Computed values

Compound  Space group  System  Functional  Remark  Result  lab value
Ni0.75Fe0.25TiO3  R-3  random alloy  r²SCAN+U  -  volume per atom 10 A^3/atom  -
GaTaO4(001) slab  C2/m  against: SiC  HSE06, as a correction to r²SCAN  -  surface HSE06 ionization potential 8.23 eV; E_vac − EC (HSE06) 2.38 eV  -
CaYZnAl  F-43m  -  r²SCAN  -  real relative permittivity (n² − k²) at 633 nm 4.2; imaginary part of the dielectric function at 633 nm 19  -
Sr2CuAsP  Pmmn  -  r²SCAN+rVV10  -  shear modulus 26.5 GPa; E-modulus 68.5 GPa; Poisson's ratio ν 0.29; calculated density 4.58 g cm⁻³; bulk modulus (K) 54.7 GPa; elastic anisotropy (universal index) 1.5  -
InGaSb2(110) slab  I-42d  top layer Sb, then InGa  r²SCAN+rVV10  -  change in distance of the outermost Sb atoms from the slab midplane on relaxation 0.28 Å  -
cubic Sc2O3  Ia-3  N on O's site next to interstitial H  r²SCAN  -  ε(3+/0) − Ev 0.56 eV; ε(0/2-) − Ev 3.82 eV  -
Na4ThW4O16  I4_1/a  -  r²SCAN  -  volume per atom 16 A^3/atom  volume = 15.48 Å³/atom (100 K, diffraction)
Cd2SnGeBr8  P-1  -  LC-ωPBE  doubtful: it includes the strain energy of another functional's geometry  ΔH_mix relative to CdGeBr4 (C2/m) and CdSnBr4 (C2/m) 3.713 meV atom⁻¹  -